DFT results

DFT (r2SCAN) gives hexagonal WC (space group P-6m2) a volume per atom of 10.4 Å³ per atom. As measured, WC (P-6m2) has a volume of 10.32 Å³/atom (diffraction).
DFT (r2SCAN) gives BaRh2Ge2 (space group No. 139) a density ρ of 7.58 g/cm3, a signed distance to the hull of all other phases (positive above) of -104 meV atom⁻¹, a cohesive energy of the solid of 4.96 eV atom⁻¹ and an electronic density of states at the Fermi level N(EF) of 0.22 per eV per atom.
DFT (r2SCAN) gives Be2VN3 (space group No. 9) a volume per atom of 8.7 Å³ per atom.
DFT (PBEsol) predicts that the (10-11) surface of GeSb2Se2Te2 (space group R-3m) (11.0 Å film) has a surface electron affinity χ of 4.46 eV.
DFT (PBEsol) gives A15 V3Si (space group No. 223) a volume per atom of 12.6 Å³ per atom. As measured, it has a volume of 13.24 Å³/atom (diffraction).
r2SCAN+U predicts that La4Fe3O12 (space group No. 2) has a density ρ of 6.37 g/cm3 and a signed distance to the hull of all other phases (positive above) of 50 meV atom⁻¹.
DFT (PBE) gives AlB2-type NbB2 (space group P6/mmm) (at 4 GPa) a volume per atom of 9.1 Å³ per atom.
r2SCAN+rVV10 gives Ca2Ag2I (space group No. 166) a volume per atom of 29.6 Å³ per atom.
DFT (r2SCAN) gives Y2Co3 (space group No. 64) a volume per atom of 18.1 Å³ per atom.
DFT (PBEsol) predicts that fluorite-type SrCl2 (biaxially strained by -1% in the (110) plane) has a lowest optical phonon frequency at Γ (imaginary shown as negative) of 140.3 1/cm, a directionally averaged lattice thermal conductivity κL at 300 K of 3.002 W/m-K and an average lattice thermal conductivity of the isotopically pure crystal at 300 K of 3.026 W/m-K. As measured, unstrained SrCl2 (Fm-3m) has a thermal conductivity of 2.3 W/(m K) (300 K).
HSEsol gives Zr11VO24 (space group No. 25) a computed Eg of 2.92 eV.
HSE06+D3 predicts that In3AsSe3 (space group No. 156) has a volume per atom of 26.4 Å³ per atom.
G0W0@r2SCAN gives CsNa2NbS4 (space group No. 121) a G0W0-corrected r2SCAN minimum direct band gap of 4.01 eV and a smallest vertical gap minus band gap by single-shot GW on r2SCAN orbitals of 0.00 eV.
PBE0@PBE predicts that BeZnS2 (space group No. 156) has a computed Eg of 4.95 eV.
DFT (r2SCAN) gives MgF2 (space group No. 60) a density ρ of 3.22 g/cm3, a signed distance to the hull of all other phases (positive above) of 7 meV atom⁻¹ and a cohesive energy of the solid of 4.98 eV atom⁻¹. In the lab, MgF2 (P42/mnm) shows a density of 3.18 g/cm³ (Irtran-1) and a cohesive energy of 4.91 eV per atom (heats of formation).
DFT (PBEsol) predicts that MgZnO2 (space group R-3m) has a computed minimum direct energy gap of 2.881 eV. As measured, MgZnO2 (alloy, P63mc) has a band gap of 4.5 eV (film).
r2SCAN+rVV10 gives ordered Sr0.5Ca0.5I0.5Cl1.5 (space group No. 4) a hydrostatic piezoelectric charge coefficient of 35.1 pC/N and a highest piezoelectric charge constant in shear of 34.9 pC/N.
DFT (r2SCAN) gives VSeCl (space group No. 119) a density ρ of 4.19 g/cm3 and a cohesive energy of the solid of 4.11 eV atom⁻¹.
DFT (PBE) gives Sc6Be7Si5 (space group No. 189) a density ρ of 3.00 g/cm3, a signed distance to the hull of all other phases (positive above) of 40 meV atom⁻¹, a cohesive energy of the solid of 4.60 eV atom⁻¹ and an electronic density of states at the Fermi level N(EF) of 0.47 per eV per atom.
PBEsol+D3 predicts that CaSiO3 (space group No. 167) has an enthalpy of formation of -2.86 eV atom⁻¹. In the lab, CaSiO3 (wollastonite, P-1) shows a formation enthalpy of -1630 kJ/mol, or -3.379 eV/atom (298 K, derived from reaction equilibria, phase equilibrium experiments).
DFT (PBEsol) predicts that B2 CoAl (at a pressure of 12 GPa) has a volume per atom of 10.6 Å³ per atom.
strained cells' levels (r2SCAN, without spin-orbit coupling) gives SrAlGeH (space group No. 156) (temperature: 300, bands: hse06, carriers: holes, doping: 19) a DP constant for holes of 2.5 eV.
GFN1-xTB (tight binding) gives TiO2 (space group Imma) (under +3% of biaxial strain in the (100) plane) a computed maximum gap around the Fermi energy of 1.706 eV and a computed energy of the lowest unoccupied state relative to the highest occupied state of 1.706 eV. In the lab, unstrained TiO2 (anatase, I41/amd) shows a band gap of 3.2 eV.
DFT (r2SCAN) gives Na2Sr(CO3)2 (space group R-3) an enthalpy of formation of -2.11 eV atom⁻¹.
hybrid DFT (HSE06) predicts that CaBrCl (space group No. 31) has a computed min. direct gap of 5.98 eV.
DFT (r2SCAN) gives Ag2CrO2 (space group No. 164) a density ρ of 7.64 g/cm3, a signed distance to the hull of all other phases (positive above) of 7 meV atom⁻¹, a cohesive energy of the solid of 4.31 eV atom⁻¹ and an electronic density of states at the Fermi level N(EF) of 0.35 per eV per atom.
hybrid DFT (HSE06) gives VNS4 (space group No. 2) a computed Eg of 2.58 eV.
DFT (LDA) gives TiNiSi (space group F-43m) (+1.2% uniaxial strain along [001]) a volume per atom of 13.7 Å³ per atom. In experiments on unstrained TiNiSi (Pnma), the volume is 13.19 Å³/atom (diffraction).
DFT (r2SCAN) predicts that RhAs (space group No. 62) has a bandwidth of hyperbolic dispersion of 0.00 eV, a CIELAB chroma of 3, a CIELAB L* of 77, a CIELAB a* of 0.00, a color coordinate b* of 3 and a smallest principal value of ħω_p of 2.52 eV.
DFT (PBE) gives Nb2Mo3 (space group C2/m) a computed Eg of 0.00 eV.
r2SCAN+U fit to orders, mean field gives KNiCoF6 (space group P42/mmc) (transition: Néel) a MFA antiferromagnetic transition temperature T_N by energy-mapping analysis of 537 K.
DFT (LDA) predicts that silicon on the antimony site (site 1 of 2) in GeSb2S4 (space group No. 160) (1 out of 8) has a computed energy of the lowest unoccupied state relative to the highest occupied state of 0.000 eV.